DFT results

NaCl-type LaP, -0.75% uniaxial strain along [001] by MACE-MPA-0 (machine-learned potential) → atomic volume 27.6 Å³/atom; vs expt.: unstrained LaP (Fm-3m): volume = 27.18 Å³/atom (diffraction)
TlTaBr6 in I-4 by vdW-DF-cx → atomic volume 33.3 Å³/atom
hexagonal ordered Zr0.5Ti0.5As in P63mc by DFT-r2SCAN → atomic volume 18.9 Å³/atom
trigonal HgInPb in P3m1 by DFT-r2SCAN → atomic volume 28.0 Å³/atom
HoH2 in Fm-3m by DFT-r2SCAN → atomic volume 11.3 Å³/atom; vs expt.: volume = 11.48 Å³/atom (diffraction)
hexagonal CoTe in P63/mmc by DFT-PBE → atomic volume 18.1 Å³/atom
trigonal Ni3BiSb2Te in P3m1 by DFT-r2SCAN → atomic volume 20.4 Å³/atom
cubic PdPtIn2 in Fm-3m by DFT-PBEsol → atomic volume 17.3 Å³/atom
zinc-blende AlP in F-43m by PET-OMAD-S+D3(BJ) (machine-learned potential) → atomic volume 20.0 Å³/atom
orthorhombic FeCl2 in Cmc21 by r²SCAN+U+rVV10 → atomic volume 21.6 Å³/atom; vs expt.: FeCl2 (R-3m): volume = 21.91 Å³/atom (diffraction)
body-centered cubic Li, -0.8% biaxial strain in the (001) plane by MEAM (force field) → atomic volume 21.8 Å³/atom; vs expt.: unstrained Li (Im-3m): volume = 21.05 Å³/atom (20 K, diffraction)
C11b Ti2Pd, +0.75% biaxial strain in the (001) plane by MACE-MPA-0 (machine-learned potential) → atomic volume 16.1 Å³/atom; vs expt.: unstrained Ti2Pd (I4/mmm): volume = 16.00 Å³/atom (diffraction)
rhombohedral Li3Ni2GaGe2 in R3m by DFT-r2SCAN → atomic volume 12.3 Å³/atom
Mn4AsF5 in C2 by r²SCAN+U → atomic volume 14.3 Å³/atom
orthorhombic KPdH2 in Cmcm by DFT-r2SCAN → atomic volume 18.0 Å³/atom
B2 RuAl in Pm-3m by DFT (LDA) → atomic volume 12.9 Å³/atom; vs expt.: volume = 13.39 Å³/atom (diffraction)